Simulation summary

Calculations on rhombohedral RbSn₂P₃O₁₂ in No. 148 with r²SCAN, quasi-harmonic to first order, at constant pressure, with the electrons' part, if any yield a r2SCAN-calculated heat capacity Cp at 300 K of 299 J/(mol K).
Calculations on cubic yttrium lutetium nickel antimonide (YLu₃Ni₄Sb₄) in No. 215 with PET-OMAD-S (machine-learned potential) yield an average linear thermal expansion coefficient at 300 K of 11.97 ppm/°C, a Gruneisen gamma at 300 K of 1.859, a C_p at 300 K of 292.8 J/(mol K) and a S at 298.15 K of 439.0 J/(mol K).
Calculations on tetragonal thorium technetium silicide (ThTc₂Si₂) in No. 139 with PBEsol, harmonic yield a ratio of upper to lower edge frequency of the lowest phonon band gap (PBEsol, 1 if no gap) of 1.4, a zero-point vibrational energy calculated with PBEsol of 40.2 meV/atom and a phonon entropy at 298 K calculated with the PBEsol functional of 153.0 J/(mol K).
Calculations on Ni2H3 in P-3m1 with PBEsol, quasi-harmonic to first order, at constant pressure, with the electrons' part, if any yield an isobaric heat capacity C_p at 300 K (PBEsol) of 75.0 J/(mol K).
Calculations on ScCu2Si2 in I4/mmm with GGA-PBEsol yield a lowest zone-center optical phonon frequency (negative if imaginary) of 139.7 cm^-1, an average linear thermal expansion coefficient at 300 K of 11.25 ppm/°C, a Gruneisen gamma at 300 K of 1.729, a C_p at 300 K of 113.15 J/(mol K) and a S at 298.15 K of 132.35 J/(mol K).
When Ta (Im-3m) is measured, the linear thermal expansion coefficient is 6.5 10⁻⁶/K (bcc, 293 K), the Grüneisen parameter is 1.66 (298 K, heat capacity taken from Debye model, expansion and bulk modulus), the heat capacity is 25.33 J/(mol K) (295 K) and the standard entropy is 9.9 cal/(mol K) (298 K). Calculations on cubic Ta in No. 229 with PET-OMAD-S (machine-learned potential) yield an average linear thermal expansion coefficient at 300 K of 7.858 ppm/°C, a Gruneisen gamma at 300 K of 1.828, a C_p at 300 K of 24.65 J/(mol K) and a S at 298.15 K of 43.29 J/(mol K).
With GGA-PBEsol, we obtain for cubic magnesium zinc telluride (Mg₃ZnTe₄) in No. 215 an average linear thermal expansion coefficient at 300 K of 4.880 ppm/°C, a Gruneisen gamma at 300 K of 0.474, a C_p at 300 K of 189.20 J/(mol K) and a S at 298.15 K of 315.60 J/(mol K).
With PBEsol, quasi-harmonic to first order, at constant pressure, we obtain for NiBe3Al2 in Cmcm an isobaric heat capacity C_p at 300 K (PBEsol) of 119.4 J/(mol K).
Calculations on tetragonal zirconium niobium carbide (ZrNbC₂) in No. 123 with PET-OMAD-S (machine-learned potential) yield an average linear thermal expansion coefficient at 300 K of 6.550 ppm/°C, a Gruneisen gamma at 300 K of 1.854, a C_p at 300 K of 75.52 J/(mol K) and a S at 298.15 K of 68.92 J/(mol K).
Calculations on monoclinic Sr₂TlPoO₆ in No. 14 with PET-MAD, harmonic (on a structure that the potential relaxed and DFT didn't) yield a first phononic band gap edge ratio from a machine-learned interatomic potential (upper/lower, 1 when there is no gap) of 1.02, a zero-point energy from a machine-learned potential of 45.4 meV/atom, a vibrational entropy at 298 K from a machine-learning potential of 275 J/(mol K) and a constant-volume heat capacity C_V at 298 K (MLIP, harmonic approximation) of 217 J/(mol K).
With PET-MAD, harmonic, at constant volume, on a structure that the potential relaxed and DFT didn't, we obtain for monoclinic ThCl₂F₂ in No. 12 a constant-volume heat capacity C_V at 298 K (MLIP, harmonic approximation) of 113.0 J/(mol K).
Calculations on matlockite-type SrFBr in P4/nmm with GGA-PBEsol yield a lowest zone-center optical phonon frequency (negative if imaginary) of 90.94 cm^-1, an average linear thermal expansion coefficient at 300 K of 23.12 ppm/°C, a Gruneisen gamma at 300 K of 1.688, a C_p at 300 K of 73.23 J/(mol K) and a S at 298.15 K of 107.85 J/(mol K).